Calculated properties

Within r²SCAN, Nb3Ru2Al (space group P4/mmm) is found to have a resistivity times mean free path, ρλ (along c) of 34.26 10⁻¹⁶ Ω m².
Experimentally, AcCl3 (P63/m) has a density of 4.81 g/cm³ (hexagonal, 293 K). Within r²SCAN, actinium chloride (AcCl3) (space group P6_3/m) is found to have a density of 4.71 g/cm³, an energy above competing phases of -1463 meV/atom and a cohesive energy of 4.74 eV/atom.
Lu2VAsO8 (space group I-4m2) was studied in GGA-PBEsol, where its mean electron mass equals 2.14 m_e.
Experimentally, unstrained Sn (Fd-3m) has a volume of 34.19 Å³/atom (diffraction). Within GGA-PBEsol, α-Sn (space group Fd-3m) (+0.8% biaxial strain in the (110) plane) is found to have a volume of 35 Å³/atom.